DFT results

1. AuNi4Ti (space group F-43m): DFT (r2SCAN) shear modulus 97.7 GPa, elastic modulus 254 GPa, transverse contraction ratio 0.30, mass per unit volume 10.8 g/cm^3, bulk modulus (K) 210 GPa, universal elastic anisotropy (AU) 0.06
2. CN2Zn (space group R-3m): DFT (r2SCAN) shear modulus 33.7 GPa, elastic modulus 92.6 GPa, transverse contraction ratio 0.38, mass per unit volume 4.13 g/cm^3, bulk modulus (K) 113 GPa, universal elastic anisotropy (AU) 6.5
3. InO14P4Sb (space group Pna2_1): DFT (r2SCAN) shear modulus 50.5 GPa, elastic modulus 120 GPa, transverse contraction ratio 0.19, mass per unit volume 3.78 g/cm^3, bulk modulus (K) 63.3 GPa, universal elastic anisotropy (AU) 0.20
4. Al3TiZr2 (space group P6_3/mmc): DFT (r2SCAN) shear modulus 67 GPa
5. Hf2MnPd9 (space group P4/mmm): DFT (r2SCAN) shear modulus 78.1 GPa, elastic modulus 204 GPa, transverse contraction ratio 0.31, mass per unit volume 12.2 g/cm^3, bulk modulus (K) 179 GPa, universal elastic anisotropy (AU) 0.60
6. Sc2CoRu (space group P4/mmm): DFT (r2SCAN) shear modulus 60.9 GPa, elastic modulus 156 GPa, transverse contraction ratio 0.28, mass per unit volume 6.49 g/cm^3, bulk modulus (K) 119 GPa, universal elastic anisotropy (AU) 0.29
7. CuMgZr2 (space group P4mm): DFT (r2SCAN) shear modulus 43 GPa, elastic modulus 109 GPa
8. In4Rb (space group I4/mmm): DFT (r2SCAN) shear modulus 16 GPa, elastic modulus 40 GPa
9. CrGe2Ti2 (space group P4/mbm): DFT (r2SCAN) shear modulus 89.6 GPa, elastic modulus 215 GPa, transverse contraction ratio 0.20, mass per unit volume 6.26 g/cm^3, bulk modulus (K) 120 GPa, universal elastic anisotropy (AU) 0.29
10. LaCu3Si (space group I4mm): DFT (r2SCAN) shear modulus 17.8 GPa, elastic modulus 50.6 GPa, transverse contraction ratio 0.42, mass per unit volume 6.95 g/cm^3, bulk modulus (K) 104 GPa, universal elastic anisotropy (AU) 34
11. C14H14CdN6O3S2 (space group C2/c): r2SCAN+rVV10 shear modulus 6.1 GPa, elastic modulus 16.5 GPa, transverse contraction ratio 0.35, mass per unit volume 1.89 g/cm^3, bulk modulus (K) 15.4 GPa, universal elastic anisotropy (AU) 5.2
12. Zr3PdPtAuZn3 (space group P-6): DFT (r2SCAN) shear modulus 45.9 GPa, elastic modulus 124 GPa, transverse contraction ratio 0.35, mass per unit volume 10.2 g/cm^3, bulk modulus (K) 140 GPa, universal elastic anisotropy (AU) 1.5
13. LaCu6Zn6 (space group Immm): DFT (r2SCAN) shear modulus 26.1 GPa, elastic modulus 72.5 GPa, transverse contraction ratio 0.39, mass per unit volume 8.05 g/cm^3, bulk modulus (K) 108 GPa, universal elastic anisotropy (AU) 3.8
14. CoSb5Ti10 (space group I422): DFT (r2SCAN) shear modulus 67.0 GPa, elastic modulus 171 GPa, transverse contraction ratio 0.27, mass per unit volume 6.67 g/cm^3, bulk modulus (K) 124 GPa, universal elastic anisotropy (AU) 0.30
15. inverse Heusler Fe2RuSi: DFT (r2SCAN) shear modulus 95.3 GPa, elastic modulus 251 GPa, transverse contraction ratio 0.32, mass per unit volume 8.36 g/cm^3, bulk modulus (K) 230 GPa, universal elastic anisotropy (AU) 0.66
16. AlNiSi (space group F-43m): DFT (r2SCAN) shear modulus 69.6 GPa, elastic modulus 181 GPa, transverse contraction ratio 0.30, mass per unit volume 4.59 g/cm^3, bulk modulus (K) 154 GPa, universal elastic anisotropy (AU) 0.13
17. Al4SrTe7 (space group Pmn2_1): r2SCAN+rVV10 shear modulus 8.8 GPa, elastic modulus 22.7 GPa, transverse contraction ratio 0.29, mass per unit volume 4.43 g/cm^3, bulk modulus (K) 18.0 GPa, universal elastic anisotropy (AU) 2.0
18. Ba2FeO9V2 (space group P2_1/m): r2SCAN+U shear modulus 25.8 GPa, elastic modulus 67.1 GPa, transverse contraction ratio 0.30, mass per unit volume 4.58 g/cm^3, bulk modulus (K) 50.6 GPa, universal elastic anisotropy (AU) 1.1
19. Fe5Co6Al (space group P-3m1): DFT (r2SCAN) shear modulus 123 GPa, elastic modulus 305 GPa
20. Al4Co2Ni (space group I4/mmm): DFT (r2SCAN) shear modulus 91 GPa, elastic modulus 226 GPa
21. Zr6Re6AlSi5 (space group P-62m): DFT (r2SCAN) shear modulus 131 GPa, elastic modulus 326 GPa
22. NbNi3Pt4 (space group I4/mmm): DFT (r2SCAN) shear modulus 101 GPa, elastic modulus 266 GPa, transverse contraction ratio 0.31, mass per unit volume 15.7 g/cm^3, bulk modulus (K) 235 GPa, universal elastic anisotropy (AU) 0.40
23. Co7Mn2Y3 (space group R-3m): DFT (r2SCAN) shear modulus 36.3 GPa, elastic modulus 98.9 GPa, transverse contraction ratio 0.36, mass per unit volume 7.20 g/cm^3, bulk modulus (K) 118 GPa, universal elastic anisotropy (AU) 1.5
24. GaS (space group R-3m): r2SCAN+D4 shear modulus 22 GPa, elastic modulus 55 GPa
25. Ni2PtTi2 (space group P4/mbm): DFT (r2SCAN) shear modulus 88.1 GPa, elastic modulus 231 GPa, transverse contraction ratio 0.31, mass per unit volume 10.1 g/cm^3, bulk modulus (K) 202 GPa, universal elastic anisotropy (AU) 0.07
26. CsC3ON3 (space group P21/c): DFT (r2SCAN) shear modulus 5.7 GPa, elastic modulus 14.7 GPa, transverse contraction ratio 0.28, mass per unit volume 2.64 g/cm^3, bulk modulus (K) 9.7 GPa, universal elastic anisotropy (AU) 2.2
27. NiPtTa2 (space group P4mm): DFT (r2SCAN) shear modulus 92.7 GPa, elastic modulus 246 GPa, transverse contraction ratio 0.33, mass per unit volume 16.5 g/cm^3, bulk modulus (K) 240 GPa, universal elastic anisotropy (AU) 0.75
28. SrCuSb (space group P63/mmc): r2SCAN+rVV10 shear modulus 39.9 GPa, elastic modulus 96.6 GPa, transverse contraction ratio 0.21, mass per unit volume 5.89 g/cm^3, bulk modulus (K) 53.2 GPa, universal elastic anisotropy (AU) 0.34; vs experiment: shear modulus = 35 GPa (polycrystal, 99% dense, 295 K, sing-around ultrasonics), Young's modulus = 85 GPa (polycrystal, 99% dense, 295 K, sing-around ultrasonics)
29. Na2Sn(C2O4)2 (space group C2/c): DFT (r2SCAN) shear modulus 16.5 GPa, elastic modulus 41.2 GPa, transverse contraction ratio 0.25, mass per unit volume 3.00 g/cm^3, bulk modulus (K) 25.2 GPa, universal elastic anisotropy (AU) 1.1
30. Ag2BaSe3SnTe (space group P1): r2SCAN+rVV10 shear modulus 13.5 GPa, elastic modulus 35.5 GPa, transverse contraction ratio 0.32, mass per unit volume 5.96 g/cm^3, bulk modulus (K) 29.7 GPa, universal elastic anisotropy (AU) 0.85
31. FO6STc (space group P2_1/c): r2SCAN+rVV10 shear modulus 13.7 GPa, elastic modulus 31.8 GPa, transverse contraction ratio 0.16, mass per unit volume 3.44 g/cm^3, bulk modulus (K) 15.0 GPa, universal elastic anisotropy (AU) 0.59
32. Mn2TiTe4 (space group C2/m): DFT (r2SCAN) shear modulus 24.8 GPa, elastic modulus 63.8 GPa, transverse contraction ratio 0.29, mass per unit volume 6.08 g/cm^3, bulk modulus (K) 50.1 GPa, universal elastic anisotropy (AU) 0.14